Computed values

[DFT (PBEsol)] Mg5SSe4 [Immm] (remark: without LO-TO splitting): highest Γ-point phonon frequency = 312 cm-1
[r2SCAN meta-GGA] BNbO₄ [F-43m], -1% biaxial strain in the (001) plane (remark: without LO-TO splitting): highest Γ-point phonon frequency = 1144 cm-1
[r2SCAN+rVV10] TeO₂ [P-1] (remark: without LO-TO splitting): highest Γ-point phonon frequency = 733 cm-1 [experimental value: TeO2 (P43212): highest zone-centre phonon 786 cm⁻¹ (single crystal, 85 K, Raman scattering)]
[MACE-MPA-0 (machine-learned potential)] TiMo₂Pt [P4₂/mmc] (remark: without LO-TO splitting): highest Γ-point phonon frequency = 228 cm-1
[r2SCAN meta-GGA] Ba₆Lu₂W₃O₁₈ [R-3m] (remark: without LO-TO splitting): highest Γ-point phonon frequency = 849 cm-1
[Stillinger-Weber (force field)] ordered Hg₀.₂Cd₀.₈S₀.₂Se₀.₈ [R3m] (remark: without LO-TO splitting): highest Γ-point phonon frequency = 358 cm-1
[DFT (PBEsol)] WSi3C4 [Amm2], -4.5% biaxial strain in the (001) plane, other dimensions held (remark: without LO-TO splitting): highest Γ-point phonon frequency = 897 cm-1
[SevenNet-0 (machine-learned potential)] LaAuO [P4/nmm] (remark: without LO-TO splitting): highest Γ-point phonon frequency = 398 cm-1
[r2SCAN+U] Sc₃CrO₆ [R-3] (remark: without LO-TO splitting): highest Γ-point phonon frequency = 698 cm-1
[DFT (PBEsol)] In₆NP₂As₃ [P3m1] (remark: without LO-TO splitting): highest Γ-point phonon frequency = 487 cm-1
[HSE06 hybrid DFT] ZrTiPd [P4/nmm], -1.6% biaxial strain in the (001) plane (remark: without LO-TO splitting): highest Γ-point phonon frequency = 303 cm-1
[DFT (PBEsol)] ordered Ga₀.₇₅Al₀.₂₅Sb [Amm2], +2.4% uniaxial strain along [001], other dimensions held (remark: without LO-TO splitting): highest Γ-point phonon frequency = 310 cm-1
[r2SCAN meta-GGA] SrS₄O₁₃ [C2/c] (remark: without LO-TO splitting): highest Γ-point phonon frequency = 1418 cm-1
[DFT (PBEsol)] delafossite CuInO2 [R-3m], +2.4% shear strain between [11-20] and [1-100] (remark: without LO-TO splitting): highest Γ-point phonon frequency = 656 cm-1 [experimental value: unstrained CuInO2 (3-layer polytype, R-3m): highest zone-centre phonon 678 cm⁻¹ (powder, Raman)]
[MACE-MPA-0 (machine-learned potential)] In₆AlAs₆Sb [R3m] (remark: without LO-TO splitting): highest Γ-point phonon frequency = 319 cm-1
[r2SCAN meta-GGA] Ta5C2Ge2Sn [R3m] (remark: without LO-TO splitting): highest Γ-point phonon frequency = 680 cm-1
[r2SCAN meta-GGA] BaGaGeH [P3m1] (remark: without LO-TO splitting): highest Γ-point phonon frequency = 1206 cm-1
[PET-OMat-S (machine-learned potential)] Ga3Al2P2Sb3 [R3m], +2.25% shear strain between [11-20] and [1-100] (remark: without LO-TO splitting): highest Γ-point phonon frequency = 405 cm-1
[r2SCAN meta-GGA] Li₂SiS₃ [Cmc2₁], at 6 GPa (remark: without LO-TO splitting): highest Γ-point phonon frequency = 627 cm-1
[PET-OMat-S (machine-learned potential)] CaAu₄Bi₄ [I4/m] (remark: without LO-TO splitting): highest Γ-point phonon frequency = 169 cm-1
[SevenNet-0+D3(BJ) (machine-learned potential)] SrLa₂Se₂F₄ [I4/mmm] (remark: without LO-TO splitting): highest Γ-point phonon frequency = 333 cm-1
[r2SCAN meta-GGA] BaMgAsF [P4/nmm] (remark: without LO-TO splitting): highest Γ-point phonon frequency = 322 cm-1
[DFT-LDA] YHBrI [P6₃mc], at 1 GPa (remark: without LO-TO splitting): highest Γ-point phonon frequency = 1119 cm-1
[DFT (PBEsol)] AlBP2 [P3m1], at 1.5 GPa (remark: without LO-TO splitting): highest Γ-point phonon frequency = 702 cm-1